Computed values

Calculations on BaMn2Se3 (space group Cmcm) with r2SCAN+rVV10 yield a max. atomic-sphere spin moment ms of 4.40 μB and an energy difference E_non-AM − EAM between the most stable non-altermagnetic and altermagnetic orders of -45 meV per magnetic atom.
When CuFeO2 (R-3m) is measured, the ordered moment is 4.4 μB (for Fe, by neutron diffraction). Calculations on 2H-cuprous ferrite (space group No. 194) with r2SCAN+U yield a max. atomic-sphere spin moment ms of 3.99 μB and an energy difference E_non-AM − EAM between the most stable non-altermagnetic and altermagnetic orders of -4.1 meV per magnetic atom.
Calculations on Ba₃Mn₂TaO₉ (space group No. 12) with r2SCAN+U yield a max. atomic-sphere spin moment ms of 3.09 μB.
Calculations on BaCo(PO₄)₂ (space group No. 12) with r2SCAN+U yield a max. atomic-sphere spin moment ms of 0.79 μB.
Calculations on C₈H₉F₈N₄NiSb (space group No. 129) with r2SCAN+rVV10 yield a max. atomic-sphere spin moment ms of 1.66 μB.
With r²SCAN, we obtain for NaAg2US4 (space group I-4m2) a max. atomic-sphere spin moment ms of 1.30 μB.
Calculations on nickel(III) phosphate (NiPO₄) (space group No. 14) with r2SCAN+U yield a max. atomic-sphere spin moment ms of 2.00 μB and an energy difference E_non-AM − EAM between the most stable non-altermagnetic and altermagnetic orders of -7.2 meV per magnetic atom.
With r²SCAN, we obtain for V₄MnRu (space group No. 65) a max. atomic-sphere spin moment ms of 1.89 μB.
Calculations on Sr₂Ru₃O₁₀ (space group No. 2) with r²SCAN yield a max. atomic-sphere spin moment ms of 1.45 μB.
With r2SCAN+U, we obtain for CoB₂S₄O₁₆ (space group No. 14) a max. atomic-sphere spin moment ms of 2.65 μB, an average spin splitting in the highest 1 eV of occupied states of 0.007 eV and a splitting between spin-up and spin-down bands averaged over the bottom 1 eV of empty states of 0.00 eV.
Calculations on Cs₂PaO₄ (space group No. 139) with r²SCAN yield a max. atomic-sphere spin moment ms of 0.26 μB.
Calculations on Mn2PaF11 (space group C2/c) with r2SCAN+U yield a max. atomic-sphere spin moment ms of 3.15 μB and an energy difference E_non-AM − EAM between the most stable non-altermagnetic and altermagnetic orders of -8.0 meV per magnetic atom.
Calculations on Cr₂MoO₆ (space group No. 136) with r2SCAN+U yield a max. atomic-sphere spin moment ms of 2.36 μB and an energy difference E_non-AM − EAM between the most stable non-altermagnetic and altermagnetic orders of -21 meV per magnetic atom.
Calculations on CuAu-I-type MnIr with r²SCAN yield a max. atomic-sphere spin moment ms of 3.42 μB.
With r²SCAN, we obtain for HfVGa (space group I4/mmm) a max. atomic-sphere spin moment ms of 1.49 μB and an energy difference E_non-AM − EAM between the most stable non-altermagnetic and altermagnetic orders of -13 meV per magnetic atom.
With r2SCAN+U, we obtain for Sr₂Y₂Cu₂O₇ (space group No. 46) a max. atomic-sphere spin moment ms of 0.60 μB, an average spin splitting in the highest 1 eV of occupied states of 0.004 eV, a splitting between spin-up and spin-down bands averaged over the bottom 1 eV of empty states of 0.00 eV and an energy difference E_non-AM − EAM between the most stable non-altermagnetic and altermagnetic orders of 0.0 meV per magnetic atom.